{"compound": "HfRh2Sn2", "space_group": "Pmmn", "method": "r²SCAN", "volume [Å³/atom]": 19.4}
{"compound": "C4H5BrN2O", "space_group": "P-1", "system": "2 GPa", "method": "LDA", "volume [Å³/atom]": 9.1, "experimental value": "C4H5BrN2O (P-1) at ambient pressure: volume 11.53 Å³/atom (293 K, diffraction)"}
{"compound": "Cu2CdSnS4(001) on top of LiBr(100)", "method": "r2SCAN+rVV10 with HSE06 band edges", "valence offset (film less substrate) [eV]": 1.85, "conduction offset (film less substrate) [eV]": -3.21}
{"compound": "C18H20Cu2I2N2O4S2", "space_group": "P-1", "method": "r2SCAN+rVV10", "electrons per atom (filled shells, I 5p)": 5.5, "band centre from the valence band top (filled shells, I 5p) [eV]": -2.70}
{"compound": "Ca7Sb3O2", "space_group": "I4/mmm", "method": "r2SCAN+rVV10", "calculated band gap [eV]": 0.00}
{"compound": "In2Ga4As5Sb", "space_group": "C2", "method": "r²SCAN", "lattice constant a [Å]": 17.59, "lattice constant b [Å]": 5.909, "lattice constant c [Å]": 5.895}
{"compound": "Sr3AsCl3", "space_group": "Pm-3m", "method": "a search for surface states (r2SCAN+rVV10)", "calculated reach of empty surface states into the gap [eV]": 0.00, "calculated reach of filled surface states into the gap [eV]": 0.23, "calculated part of the gap that surface states fill [eV]": 0.23}
{"compound": "δ-NiIn", "method": "r²SCAN", "plasma energy [eV]": 7.0, "root mean square Fermi speed [×10⁶ m/s]": 0.81, "coupling weighted logarithmic mean phonon energy [meV]": 11, "coupling weighted root mean square phonon energy [meV]": 13, "lambda times mean square phonon energy [meV²]": 61, "phonon energy below which half of lambda lies [meV]": 10}
{"compound": "KGeTe3", "space_group": "P-1", "method": "r2SCAN+rVV10", "elastic constant (C45) [GPa]": 2.8, "elastic constant (C46) [GPa]": -1.8, "elastic constant (C56) [GPa]": -0.9}
{"compound": "BaZn(BO3)F", "space_group": "P-6", "system": "B vacancy", "method": "r2SCAN with HSE06 band edges", "remark": "further charges may be stable", "zero phonon line (hole capture at charge 0) [eV]": 2.76, "relaxation energy (hole capture at charge 0) [eV]": 2.40, "mean phonon energy (hole capture at charge 0) [meV]": 30, "lower bound on the Huang Rhys factor (hole capture at charge 0)": 80.5, "classical barrier to nonradiative capture (hole capture at charge 0) [eV]": 0.01}
{"compound": "EuAg5In", "space_group": "Pnma", "method": "r²SCAN", "nearest neighbours (Ag–Ag) [Å]": 2.76, "nearest neighbours (Ag–In) [Å]": 2.76, "nearest neighbours (Eu–Ag) [Å]": 3.22}
{"compound": "Ru2Si(001) deposited on ZrAl3(001)", "method": "r2SCAN+rVV10", "work of separation [J/m²]": 3.75, "shortest distance across [Å]": 2.36, "contact potential [eV]": 0.416}
{"compound": "Hf4ZnC2N", "space_group": "R-3m", "method": "r2SCAN, at 300 K with vibrations", "volume at 300 K with vibrations by r2SCAN [Å³ per atom]": 14.06}
{"compound": "MgHgSe2", "space_group": "Cm", "method": "r2SCAN+rVV10 and r2SCAN", "strongest infrared line [cm-1]": 277, "strongest infrared line's intensity [km/mol]": 238, "total infrared intensity [km/mol]": 962, "highest polar longitudinal frequency [cm-1]": 315}
{"compound": "Sn2SiF8", "space_group": "C2/m", "method": "r2SCAN+rVV10", "density [g/cm³]": 4.18}
{"compound": "PbHgO", "space_group": "P4/nmm", "method": "r2SCAN+rVV10", "states at the Fermi level per eV per atom of its element (Pb 6s)": 0.030, "states at the Fermi level per eV per atom of its element (Pb 6p)": 0.013, "states at the Fermi level per eV per atom of its element (Hg 5d)": 0.00, "states at the Fermi level per eV per atom of its element (O 2p)": 0.045}
{"compound": "Zr2Pt9Sn", "space_group": "P4/mmm", "method": "r²SCAN", "colour CIELAB (L*)": 81, "colour CIELAB (a*)": 2, "colour CIELAB (b*)": -3, "colour CIELAB (C*)": 3}
{"compound": "YZnGa", "space_group": "P63/mmc", "method": "r²SCAN", "volume [Å³/atom]": 20.1}
{"compound": "Ta4Mn5CoAl2", "space_group": "P-4m2", "method": "r²SCAN", "magnetisation μ0M in r2SCAN [T]": 0.27}
{"compound": "Si2N2O", "space_group": "Cmc21", "system": "Zr migration by the interstitial mechanism, orthorhombic, charge +2, unpaired electrons: 2", "method": "r²SCAN", "migration barrier (along [0 0 1]) [eV]": 1.24, "upper bound on the migration barrier (within the (1 0 0) plane) [eV]": 4.19}
{"compound": "Cs2LaYO4", "space_group": "P2/m", "method": "SevenNet-0+D3(BJ) (machine-learned potential)", "remark": "without LO-TO splitting", "top optical phonon [cm-1]": 449}
{"compound": "C6H14ClNO5", "space_group": "P21", "method": "r2SCAN+rVV10", "quadrupole coupling size (Cl) [MHz]": 3.47, "highest NQR line (Cl) [MHz]": 1.99}
{"compound": "C5H4O3N2", "space_group": "Cmc21", "method": "r2SCAN+rVV10", "energy above hull [meV/atom]": 159, "cohesive energy [eV/atom]": 5.21, "density [g/cm³]": 1.84}
{"compound": "Na4Zr3S8", "space_group": "R-3m", "method": "r2SCAN shifted to the HSE06 gap", "refractive index at long wavelengths": 2.41, "electronic permittivity": 5.82, "refractive index at 589 nm": 2.82, "birefringence at long wavelengths": 0.251, "birefringence at 589 nm": 0.602, "onset of direct absorption at 1 per μm [eV]": 2.09}